DFT results

largely disordered Au3Nb on amorphous Al2O3 with 7 O/nm² between them was studied in r2SCAN (remark: a learned potential made the glass; this method failed its lab check), where its effective work function equals 5.776 eV. Within HSE06, Ba5Bi3 [P6_3/mcm] is found to have a computed band gap of 0.15 eV. Os3Ir [P6_3/mmc] was studied in r2SCAN, where its shear modulus equals 253 GPa and its Young's modulus equals 631 GPa. Within r2SCAN + spin-orbit coupling, CrRh9Pt2 [P4/mmm] is found to have a spin magnetisation of 0.05 T. half-Heusler TiIrSb was studied in r2SCAN, where its electron density of states mass equals 1.5 m_e, its effective density of conduction states at 300 K equals 4.4e+19 per cm³, its distance to the next conduction band equals 0.50 eV, its hole mass equals 0.92 m_e, its hole density of states mass equals 3.3 m_e and its effective density of valence states at 300 K equals 1.5e+20 per cm³. KTlAsSe3 [Pmmn] was studied in r2SCAN+rVV10, where its absorption of a small sphere in water (400 to 700 nm) equals 6.9 μm²/μm³ and its absorption of a small sphere in water (700 to 1350 nm) equals 11 μm²/μm³. Within the study of a defect in HSE06 (with r2SCAN's lattice and size correction), the point defect H_i in LiNd5S8 [I-4] (remark: 4f levels left out) is found to have a defect's acceptor level by HSE06, above the valence-band top of 2.13 eV, a defect's deepest level by HSE06, from the nearer band edge of 0.59 eV, an interstitial hydrogen's donor level below the conduction-band bottom, by HSE06 of 0.59 eV and a formation energy of interstitial H⁺ at the valence-band top, from H2 gas, by HSE06 of -0.40 eV. In experiments on Er (P63/mmc), the volume is 30.64 Å³/atom (diffraction). Within LAK, Er [P6_3/mmc] is found to have a volume of 32.7 Å³/atom. Experiment gives GaSe (P63/mmc) a volume of 24.13 Å³/atom (diffraction). Within rVV10, gamma-GaSe is found to have a volume of 25.6 Å³/atom. orthorhombic SrBi2Nb2O9 was studied in r2SCAN, where its hydrostatic bulk modulus equals 71.4 GPa. Ni(SCN)2 [C2/m] was studied in r2SCAN+rVV10, where its vibrational free energy (50 K) equals 91 meV/atom, its vibrational free energy (100 K) equals 89 meV/atom, its vibrational free energy (200 K) equals 79 meV/atom, its vibrational free energy (298 K) equals 61 meV/atom, its vibrational free energy (600 K) equals -27 meV/atom and its vibrational free energy (1000 K) equals -196 meV/atom. 6H SiC(0001)B on Fm-3m HfO2(111) was studied in r2SCAN+rVV10, where its work of separation equals 2.62 J/m², its shortest distance across equals 1.93 Å and its interface dipole equals 1.52 eV. Within r2SCAN, CaMg2CrN4 [Pmn2_1] (at 600 kelvin) is found to have a lattice thermal conductivity (a) of 6.3 W/(m K), a lattice thermal conductivity (b) of 3.9 W/(m K) and a lattice thermal conductivity (c) of 5.0 W/(m K). CaZr2Ir3 [P4/mmm] was studied in r2SCAN, where its formation energy equals -0.79 eV/atom. In experiments on Zn3P2 (P42/nmc), the band gap is 1.5 eV (tetragonal, direct) and the band gap is 1.5 eV. Within HSE06, α-Zn3P2 [P42/nmc] is found to have a computed least direct gap of 1.20 eV and a computed band gap with spin-orbit coupling of 1.19 eV. The point defect Pd_Al in Zr3AlC2 MAX phase (1 in every 6 substituted) was studied in HSE06, where its substitution energy equals 0.08 eV. PbO2 [Pnma] was studied in r2SCAN + spin-orbit coupling (remark: The undoped crystal's own electrons and holes change the coefficient by 10 μV/K or more up to 10²¹ per cm³ at 300 K, up to 10²¹ at 600 K and up to 10²¹ at 900 K, and the second set's often at heavier doping and lower temperature too. Those values, of which some even have their sign reversed, hang on the overlap, and on giving electrons and holes the same relaxation time. r2SCAN can close a real gap), where its undoped Seebeck coefficient with scattering by density of states (300 K) equals -40 μV/K, its undoped Seebeck coefficient with scattering by density of states (600 K) equals -33 μV/K and its undoped Seebeck coefficient with scattering by density of states (900 K) equals -31 μV/K. a-Ti0.6Ta0.4O2.2 was studied in r2SCAN+rVV10 (remark: a learned potential made the glass), where its Cahill-Pohl minimum thermal conductivity at 300 K equals 0.93 W/(m K), its Cahill-Pohl minimum thermal conductivity at high temperature equals 1.0 W/(m K), its longitudinal speed of sound equals 4.77 km/s and its transverse speed of sound equals 2.59 km/s. Within r2SCAN+rVV10, Y8P3Te3S [R-3m] is found to have a quadrupole coupling size (S) of 0.624 MHz and a highest NQR line (S) of 0.312 MHz. Within r2SCAN, Cu3Cr8SnS16 [R3m] is found to have a rms displacement at 298 K (S, c) of 0.080 Å and a rms displacement at 298 K (S, perpendicular to c) of 0.080 Å. Within r2SCAN, ZnHfRuO6 [P6_322] is found to have a net magnetic moment of 0.22 μB/atom. Am2(CN2)Cl2 [C2/m] was studied in r2SCAN, where its field gradient Vzz (C) equals -3.97 ×10²¹ V/m², its field gradient's asymmetry (C) equals 0.04, its field gradient Vzz (N) equals 1.40 ×10²¹ V/m², its field gradient's asymmetry (N) equals 0.05, its quadrupole coupling size (N) equals 0.691 MHz and its highest NQR line (N) equals 0.526 MHz. Within r2SCAN+rVV10 with dielectric-dependent hybrid r2SCAN band edges, an InGaP2 (100) [zincblende (110)]/AgInS2 (110) junction (remark: not checked against measurements) is found to have a valence offset (film less substrate) of 0.60 eV and a conduction offset (film less substrate) of 0.74 eV. Within r2SCAN, Ni4CuZn5 [P4/mmm] is found to have a field gradient Vzz (Cu) of 1.57 ×10²¹ V/m², a field gradient's asymmetry (Cu) of 0.00, a quadrupole coupling size (Cu) of 8.36 MHz and a highest NQR line (Cu) of 4.18 MHz. Within PET-MAD-S 1.6+D3(BJ) (machine-learned potential), CaMgBiI [R-3m] is found to have a lowest optical phonon at the zone centre (negative if imaginary) of 33.39 cm⁻¹. In experiments on InTe (I4/mcm), the band gap is 0.22 eV (polycrystal, optical absorption). In experiments on InTe (tetragonal TlSe-type, I4/mcm), the band gap is 0.4 eV (77 K, scanning tunnelling spectroscopy). Within HSE06, InTe [C2/m] is found to have a computed least direct gap of 1.38 eV, a computed band gap with spin-orbit coupling of 1.29 eV and a computed least direct gap with spin-orbit coupling of 1.29 eV. Within r2SCAN+rVV10, TlBaTaSe4 [P2_1/m] is found to have a field gradient Vzz (Tl) of -1.94 ×10²¹ V/m², a field gradient's asymmetry (Tl) of 0.56, a field gradient Vzz (Ba) of -5.16 ×10²¹ V/m², a field gradient's asymmetry (Ba) of 0.91, a quadrupole coupling size (Ba) of 29.4 MHz and a highest NQR line (Ba) of 16.6 MHz. Hf4CoCu [P4/mmm] was studied in r2SCAN, where its absorption of a small sphere in water (400 to 700 nm) equals 13 μm²/μm³ and its absorption of a small sphere in water (700 to 1350 nm) equals 5.1 μm²/μm³. Within r2SCAN + spin-orbit coupling, CrPdAs [Pnma] is found to have a magnetic hardness parameter of 0.65, a bound on the energy product of 123 kJ/m³ and a spin magnetisation of 0.79 T. The point defect Va_S⁰ (site 1 of 3) in Ba2SiS4 [P2_1/m] (supercell of 28 atoms) was studied in r2SCAN, where its mean outward shift of the defect site's first shell of neighbours equals -0.239 Å and its largest shift of a host atom equals 0.294 Å. MgHfSb [P4/nmm] was studied in r2SCAN, where its field gradient Vzz (Mg) equals -1.67 ×10²¹ V/m², its field gradient's asymmetry (Mg) equals 0.00, its quadrupole coupling size (Mg) equals 8.03 MHz, its highest NQR line (Mg) equals 2.41 MHz, its field gradient Vzz (Hf) equals 10.6 ×10²¹ V/m² and its field gradient's asymmetry (Hf) equals 0.00. YZrB4 [Immm] was studied in r2SCAN, where its absorption of a small sphere in water (400 to 700 nm) equals 13 μm²/μm³ and its absorption of a small sphere in water (700 to 1350 nm) equals 10 μm²/μm³.